crystal  space group  case  theory  remark  result  observed
BiPS4  Ibca, orthorhombic  -  r2SCAN0  -  volume per atom 25 A^3/atom  volume 24.13 Å³/atom (diffraction)
C15H11BrO3S  P-1, triclinic  -  HSE06  -  computed minimum vertical gap between the valence and conduction bands 3.92 eV; computed band gap including spin-orbit coupling 3.90 eV  -
Pt2PdRh  P4/mmm, tetragonal  -  r2SCAN  -  avg. Im ε_inter for λ from 800 to 2500 nm 76  -
Al2CaO4  P21/m, monoclinic  -  G0W0 from r2SCAN  -  offset of the lowest direct bandgap above the fundamental bandgap in one-shot GW before excitonic corrections 0.00 eV  -
ZnPtMg2  I-4m2, tetragonal  -  r2SCAN  -  number of electrons in occupied 5d states per Pt atom 9.4; occupied Pt 5d band center relative to the Fermi level -3.44 eV; number of electrons in occupied 3d states per Zn atom 10; occupied Zn 3d band center relative to the Fermi level -7.63 eV  -
P-6m2 ZrTe(10-11) on I4/mcm Ba3SiO5(112)  -  -  r2SCAN+rVV10 with HSE06 band edges  this method failed a lab check: a barrier's change between two metals on one substrate  n-type SBH 3.06 eV; p-type SBH 1.88 eV  -
NbTaLi2O6  R3, rhombohedral  Sn(Ta)  the study of a defect (r2SCAN, along one configuration coordinate)  -  FWHM of the defect emission band at 300 K 0.72 eV; defect Huang-Rhys factor S 23.9  -
SnTi2Ca2SiO10  C2, monoclinic  -  rigid-ion Morse (force field)  -  lowest Γ-point phonon frequency excluding acoustic modes (imaginary reported as negative) -46.28 cm^-1  -
PbKCsF6  P312, trigonal  -  SevenNet-l3i5 (machine-learned potential)  -  lowest Γ-point phonon frequency excluding acoustic modes (imaginary reported as negative) 32.69 cm^-1  -
AuCa2Sb  Fm-3m, cubic  -  HSE06  -  computed energy gap 0.3 eV  -
6H-SiC  P63mc  +0.8% biaxial strain in the (0001) plane  WC  -  energy difference ΔE with respect to the unstrained lattice 2.363 meV per atom; mean in-plane stress (negative in compression) 4.613 GPa  -
CuKTe  P-6m2, hexagonal  neutral V(Cu), 24-atom cell, chemical potentials of the pure elements  PBEsol  -  formation energy E_f 0.0 eV  -
Cu3P2O8  P21/c, monoclinic  -  r2SCAN+U  -  hull distance 37 meV per atom; mass per unit volume 4.62 g/cc  -
CuFeK2C6N6  P-1, triclinic  neutral V(K), 32-atom supercell  LDA  -  net spin magnetic moment per cell 1 μB; max. atomic spin moment ms 0.429 μB  -
Sr2GaSiP  P21/m  P on Si's site, in the growth that favours it most  r2SCAN+rVV10 with HSE06 band edges  further charges may be stable  formation energy in the +1 charge state with the Fermi level at the valence band maximum 0.19 eV; formation energy in the 0 charge state with the Fermi level at the valence band maximum 0.62 eV  -
NaBiMnCl6  P-31c  -  HSE06  -  maximum absolute local magnetic moment on Mn (atomic-sphere integration) 4.50 μB  -